Formula; Symmetry; System; Functional; Remark; Mean electron effective mass [electron masses]; measured
Sr2BN2I; P-6m2, No. 187; -; r2SCAN+rVV10; -; 0.41; -
rhombohedral YOF; R-3m; -; PBEsol; -; 1.33; -
Al3P2As; I-4m2; -; PBEsol; doubtful; 0.32; -
RbLuO2; R-3m, No. 166; -; r2SCAN; -; 0.56; -
MgCd3Zn2S6; P3m1, No. 156; -; PBE; -; 0.16; -
WO3; Cmcm, No. 63; -; r2SCAN+D4; -; 0.33; WO3 (P21/c): electron mass = 0.9 m_e (298 K, approximate value)
ZB InP; -; uniaxial strain ε = -2.25% along [001]; PBE; -; 0.05; unstrained InP (F-43m): electron mass = 0.079 m_e (298 K, density-of-states)
zinc-blende SiC; -; at 6 GPa; GLLB-SC; -; 0.30; SiC (3C, F-43m) at ambient pressure: electron mass = 0.32 m_e (conductivity)
In2AlN3; I-4m2, No. 119; -; optB86b-vdW; -; 0.08; -
CuIn3S5; C222; -; r2SCAN; -; 0.20; -
Sc2InN3; I4/mmm, No. 139; +1.5% equibiaxial strain in (001), other strain components zero; r2SCAN+rVV10; -; 0.35; -
T2-MgAl2C2; P-3m1, No. 164; at 4 GPa; r2SCAN; -; 0.35; -
Tl2ZrSnS4; C2/c, No. 15; -; r2SCAN; -; 0.35; -
defect chalcopyrite CdGa2Se4; -; -; r2SCAN+D4; -; 0.18; electron mass = 0.14 m_e (single crystal, 13 K, analysis of measured exciton spectra)
Ga2S3; R-3c; -; LDA; -; 0.08; -
MgAl2O4 spinel; Fd-3m; -; LDA; -; 0.38; -